Simulation summary

α-BiB3O6 (C2); r2SCAN0; second-order elastic constant C33: 140 GPa; second-order elastic constant C44: 14.9 GPa; second-order elastic constant C66: 76.9 GPa
monoclinic Hf2Mn4Ga3C3 (C2/c, No. 15); r²SCAN; theoretical band-gap energy (incl. SOC): 0.00 eV
tetragonal CsInS2 (I4/mcm, No. 140); optB88-vdW; ΔH_f: -1.20 eV atom⁻¹
Lu0.5In1.5O3 (Ia-3, No. 206), random substitutional alloy; HSE; theoretical bandgap energy: 3.28 eV
DyZn5 (P6/mmm); r²SCAN; V/N: 16.4 Å³ per atom [experiment: volume = 17.75 Å³/atom (diffraction)]
trigonal CaYNi2As2 (P-3m1, No. 164); r²SCAN; ΔH_f: -1.06 eV atom⁻¹
tetragonal iron platinum (001) covered by NiAs-type rhodium monotelluride (10-10); r2SCAN+rVV10; work of interfacial separation: 2.74 J/m²; minimum interfacial distance: 2.46 Å; contact potential: 0.24 eV
VCoGe (F-43m); r²SCAN; electronic part of the relative permittivity (ε_el): 24.94; lowest zone-centre optical mode frequency: 257 1/cm; highest Γ-point phonon frequency including LO–TO splitting: 378 1/cm; mean wavenumber of the polar vibrational modes: 296 1/cm
CaAl2Si2-type BaMg2As2; r2SCAN+rVV10; unsigned quadrupole coupling constant (QCC) of Mg: 0.181 MHz; highest zero-field quadrupole resonance frequency of the Mg nuclei: 0.054 MHz; As-site V_zz: -0.46 ×10²¹ V/m²; EFG asymmetry (As): 0.00; unsigned quadrupole coupling constant (QCC) of As: 3.45 MHz; highest zero-field quadrupole resonance frequency of the As nuclei: 1.72 MHz
rhombohedral Sb2TeSe2 (R-3m, No. 166); a photodiode's simulation (drift-diffusion, with HSE06's gap and AMSET on r2SCAN's bands); PD bandwidth: 12.08 GHz; product of 3 dB bandwidth and QE: 12.08 GHz; saturation photocurrent density: 6358.5 A/cm²; photodiode quantum efficiency (QE) at 630 nm: 100 %
SrMg2MoN4 (Pmn21), at 600 K; r²SCAN; ω at 50% κ_ph accumulation (100 nm grains): 69 1/cm; ω at 90% κ_ph accumulation (100 nm grains): 257 1/cm
In2O3 (C2/m); HSE; theoretical bandgap energy: 2.05 eV [experiment: In2O3 (Ia-3): optical gap = 3.75 eV (direct, undoped)]